DFT results

- orthorhombic Ti9Ni7 in Amm2, no. 38, spin-unpolarized: r²SCAN volume 14 Å³ per atom
- Ca2Hg2FeO5 in R-3m: r2SCAN+U density 6.41 g/cm³, energy above competing phases 36 meV/atom
- hexagonal Pa2NiSbP in P6_3/mmc, no. 194: r²SCAN volume 21 Å³ per atom
- cubic NaLiS in F-43m, no. 216: GW (G₀W₀@PBEsol) computed band gap 4.8 eV
- tetragonal HfNbN in P4/nmm, no. 129: GGA-PBE density of states within about 0.2 eV of the Fermi level 0.520 states/eV per atom
- 1T-PtTe2: GGA-PBEsol resistivity at 300 K 18 μΩ cm
- alpha-BeSO4: MACE-MPA-0 (machine-learned potential) elastic constant C44 32.95 GPa, Poisson's ratio (Hill average) 0.111, longitudinal speed of sound in a polycrystal 5.575 km/s, transverse speed of sound in a polycrystal 3.689 km/s, elastic Debye temperature 519.5 K
- monoclinic LiTe2Cl3 in C2/m, no. 12: r2SCAN+D4 formation energy -1.0 eV per atom
- orthorhombic SrSbF5 in Pbcm, no. 57: r²SCAN net magnetic moment 0.0 μB per atom
- orthorhombic K3NbSe4 in Pnma, no. 62: r2SCAN+rVV10 formation energy -1.3 eV per atom
- antifluorite Li2Te in Fm-3m, no. 225: GGA-PBEsol mean electron effective mass 0.35 electron masses
- rhombohedral RbTl4Cl5 in R-3m, no. 166: r2SCAN+rVV10 density 6.48 g/cm³, energy above competing phases 1 meV/atom, cohesive energy 3.11 eV/atom
- LiCrO2 in P4/mmm: r2SCAN+U formation energy -2.2 eV per atom
- tetragonal BeGeP2 in P-4m2, no. 115: HSE computed least direct gap 1.84 eV
- tetragonal ordered Zr0.5Ti0.5N in I4_1/amd, no. 141: r²SCAN density 6.38 g/cm³, cohesive energy 6.86 eV/atom, states at Fermi level 0.406 per eV per atom
- CuAu-ordered Ga0.5Al0.5N, under biaxial strain of +1.6% in the (001) plane: LAK volume 11 Å³ per atom
- ZrNI in R-3m: vdW-DF3-opt2 computed least direct gap 1.76 eV
- ThAsN in P4/nmm, no spin: r²SCAN density 8.39 g/cm³, cohesive energy 6.04 eV/atom, states at Fermi level 0.227 per eV per atom
- monoclinic CsTlF2 in P2_1/m, no. 11: r2SCAN+rVV10 density 6.62 g/cm³, cohesive energy 3.61 eV/atom
- monoclinic ordered Mg0.5Zn0.5O2H2 in Pm, no. 6: r2SCAN+D3 density 3.35 g/cm³
- MoCrSiGe in P21, (001) surface, 9.7 Å film: GGA-PBE density of states within about 0.2 eV of the Fermi level 0.684 states/eV per atom, spin polarisation near the Fermi level 16.15 %, largest spin moment on one atom 1.845 μB
- trigonal Cs2PdCl6 in P-3m1, no. 164: r2SCAN+rVV10 computed band gap 1.6 eV
- A15 Nb3Sb: GGA-PBE (remark: doubtful) density of states within about 0.2 eV of the Fermi level 0.494 states/eV per atom
- rhombohedral RbScS2 in R-3m, no. 166: the study of doping limits (r2SCAN+rVV10, against HSE06's band edges) p-type doping limit above the valence-band top -0.37 eV, n-type doping limit below the conduction-band bottom -0.63 eV
- LiScRuGe in F-43m: isotropic Eliashberg theory in PBEsol superconducting temperature by isotropic Eliashberg theory 3.5 K
- cubic In2Sn2O7 in Fd-3m, no. 227: rev-vdW-DF2 hole mass (harmonic mean over directions) 1.016 m_e
- infinite-layer SrFeO2 in P4/mmm, no. 123: r2SCAN+U+rVV10 formation energy -2.3 eV per atom
- α-ZnP2O6 in C2/c: r²SCAN electronic permittivity 2.77, lowest optical vibration at Γ 98 cm⁻¹, highest vibration at Γ, with the longitudinal shift 1339 cm⁻¹
- 2H-SiC, under biaxial strain of +1.6% in the (11-20) plane: GGA-PBEsol volume 11 Å³ per atom [measured: unstrained SiC (P63mc): volume = 10.34 Å³/atom (diffraction)]
- monoclinic La4BiO4I in C2/m, no. 12: r2SCAN+rVV10 volume 23 Å³ per atom
- cubic Zn2Ge3O8 in P4_332, no. 212: G₀W₀@r2SCAN least direct gap by G0W0 from r2SCAN 5.33 eV, excess of the least direct gap over the band gap by G0W0 from r2SCAN 0.07 eV
- monoclinic Li2ZrF6 in C2/c, no. 15: r²SCAN static dielectric constant 9